We ran DFT-r2SCAN on Ta4MoIr5 (space group P4/mmm) and found that its ε2 at 0.5 eV excluding the intraband (Drude) term is 34, its ε2 at 0.75 eV excluding the intraband (Drude) term is 23, its ε2 at 1 eV excluding the intraband (Drude) term is 14, its ε2 at 1.25 eV excluding the intraband (Drude) term is 9.7, its ε2 at 1.5 eV excluding the intraband (Drude) term is 10 and its ε2 at 2 eV excluding the intraband (Drude) term is 19. When PdFr4Si2O7 (space group P-1) is calculated with DFT-r2SCAN, the effective mass of holes in the [111] direction is 3.5 m_e. We ran DFT-r2SCAN on TlScB2O6 (space group R-3) and found that its E_hull is 0.0 meV per atom, its cohesive energy of the solid is 6.05 eV atom⁻¹, its ρ is 5.67 g/cm3 and its ΔEf with SOC is -2.486 eV atom⁻¹. When beta-Mg2P2O7 (space group C2/m) is calculated with DFT-r2SCAN, the magnetization M is 0.00 μB/atom. When Sr2CuAl (space group R3m) is calculated with r2SCAN+rVV10, the relaxation strain of the exfoliated layer is 1.6 %, the stacking period per layer in the parent crystal is 8.06 Å and the nearest atom-pair distance across the interlayer gap is 4.61 Å. We ran r2SCAN with HSE06 band edges on Se_Zn in Ga2ZnSe4 (space group P-42m) (Δμ at the growth limit of lowest defect ΔHf) and found that its ΔHf (EF = E_VBM + Eg/2) is 1.51 eV. We ran r2SCAN+U on Fe4CoMgO8 (space group R3m) (absolute temperature 300 K) and found that its median mean free path of heat-carrying phonons is 140 nm, its median phonon group velocity (heat-carrying modes) is 3.9 km s⁻¹ and its median τ of heat-carrying phonons is 31 ps. We ran r2SCAN+rVV10 on alpha-GeSe (space group Pnma) and found that its V/N is 23.6 Å3/atom. In experiments on GeSe (Pnma), the volume is 22.91 Å³/atom (diffraction). When La_Sr in SrGeTeO6 (space group P312) (Δμ at the growth limit of lowest defect ΔHf) is calculated with r2SCAN with HSE06 band edges (remark: further charges may be stable), the E_f(q = +1, EF = E_VBM) is -3.30 eV and the E_f(q = -1, EF = E_VBM) is 6.13 eV. When Cs2CuCl4 (space group Pnma) is calculated with rVV10, the spin moment of copper is 0.51 μB. We ran r2SCAN+U on VMnLiF6 (space group P321) and found that its B0 is 84 GPa. When Pd8GeTe2 (space group C2/m) is calculated with DFT-r2SCAN, the Ge-site Vzz is 6.33 ×10²¹ V/m², the electric field gradient asymmetry η at the germanium nucleus is 0.71, the absolute value of the nuclear quadrupole coupling constant of germanium is 30.0 MHz, the highest-frequency Ge NQR line is 4.79 MHz, the Te-site Vzz is 5.48 ×10²¹ V/m² and the electric field gradient asymmetry η at the tellurium nucleus is 0.77. We ran r2SCAN+rVV10 on AlKH4P4O14 (space group P-1) (absolute temperature 300 K) and found that its 100 × F_cubic/F_harmonic at classical thermal displacements is 14. We ran DFT-r2SCAN on YNaSiS4 (space group P21) (absolute temperature 300 K) and found that its median speed of the phonons responsible for heat conduction along the hardest heat-flow direction is 1.5 km s⁻¹ and its τ_median of heat carriers along the axis of smallest κ is 4.7 ps. We ran DFT-r2SCAN on SnIn3Ir (space group C2/m) and found that its reflectance dip wavelength is 430 nm and its R_min at the reflectivity dip is 55 %. When InMg3 (space group P63/mmc) is calculated with HISS, the calculated bandgap is 0.00 eV. In the lab, InMg3 (AuCu3 type, Pm-3m) shows a band gap of 0 eV (a metal, no gap). We ran optB88-vdW on SrMg2Hg6 (space group Immm) and found that its calculated bandgap is 0.00 eV. We ran r2SCAN+rVV10 on C15H12ClF2N3O3 (space group P-1) and found that its E_form is -0.33 eV atom⁻¹. When Cu3NiSr2Ge4 (space group P-4m2) is calculated with DFT-r2SCAN, the unscreened Drude plasma frequency ħω_p is 5.25 eV, the minimum unscreened ħω_p over polarizations is 2.78 eV, the energy of the lowest-lying plasmon is 13.69 eV, the −ε1/ε2 at 633 nm is 0.92, the absorptance averaged over the solar spectrum in the opaque limit is 35 % and the luminous transmittance of a 10 nm thick film is 46 %. When alpha-cristobalite SiO2 (space group P41212) (at 300 K) is calculated with DFT-r2SCAN, the 100 × F_cubic/F_harmonic at classical thermal displacements is 12. When Al2ReMoSi2 (space group P4mm) is calculated with DFT-r2SCAN, the B0 is 202 GPa. We ran DFT-r2SCAN on Zr6CuSe2 (space group P-62m) and found that its bulk resistivity times mean free path along the axis where the product is largest is 60.1 ×10⁻¹⁶ Ω m². We ran DFT-r2SCAN on Ni4ScB4 (space group P42/nmc) and found that its reflectance at 450 nm is 47 %, its reflectance at 550 nm is 60 %, its reflectance at 633 nm is 58 % and its reflectance at 650 nm is 56 %. When Ga2BaSe4 (space group I422) is calculated with r2SCAN and r2SCAN+rVV10 (remark: signs depend on the cell's orientation), the purely electronic Pockels coefficient r41 is 0.00 pm/V. We ran r2SCAN with HSE06 band edges on Ti on Al's site in Al2(CN2)3 (space group R-3c) and found that its emission linewidth at 300 K for hole capture by the 0 charge state is 0.63 eV. When Ga3RhRu2Pa3 (space group P-62m) is calculated with DFT-r2SCAN, the average interband ε₂ between 800 and 2500 nm is 41. When ZrSrSO6 (space group P312) ([11-20], [0001] shear strain component = +3.6%) is calculated with DFT-PBEsol, the lowest zone-centre optic mode frequency (negative when imaginary) is 41.25 cm⁻¹, the direction-averaged optical dielectric constant is 3.763 and the long-wavelength index of refraction (isotropic average) is 1.940. When SnIrCuS4 (space group Imma) is calculated with DD-RSH-CAM, the calculated smallest direct gap is 1.683 eV. We ran DFT-PBEsol on ZrYC2 (space group P4/mmm) and found that its orientationally averaged ρλ figure of merit is 9.847 10⁻¹⁶ Ω m², its in-plane ρλ product is 9.782 10⁻¹⁶ Ω m², its c-axis resistivity scaling figure of merit (ρ0λ) is 9.979 10⁻¹⁶ Ω m², its Poisson's ratio (Voigt–Reuss–Hill average) is 0.235, its longitudinal sound speed in the polycrystalline material is 7.439 km s⁻¹ and its isotropic aggregate VS is 4.379 km s⁻¹. We ran DFT-r2SCAN on IrCoMg2Ge2 (space group Ibam) and found that its bulk resistivity times mean free path along the axis where the product is largest is 25.7 ×10⁻¹⁶ Ω m². We ran DFT-PBEsol on Bi2SrBaNa2 (space group P-4m2) and found that its V/N is 39.8 Å3/atom. We ran DFT-r2SCAN on YGa4 (space group Imma) and found that its NN Ga–Ga separation is 2.61 Å and its minimum yttrium–gallium bond distance d_min is 2.98 Å.